Calculated properties

Ba2YLuAu2Te6 (space group C2/m) by r²SCAN => directionally averaged hole effective mass (harmonic mean) 0.285 mₑ
C4H9N5 (space group C2/c), -1.5% biaxial strain in the (001) plane by rVV10 => average volume per atom 8.4 A^3/atom [experimental value: unstrained C4H9N5 (C2/c): volume = 8.69 Å³/atom (150 K, diffraction)]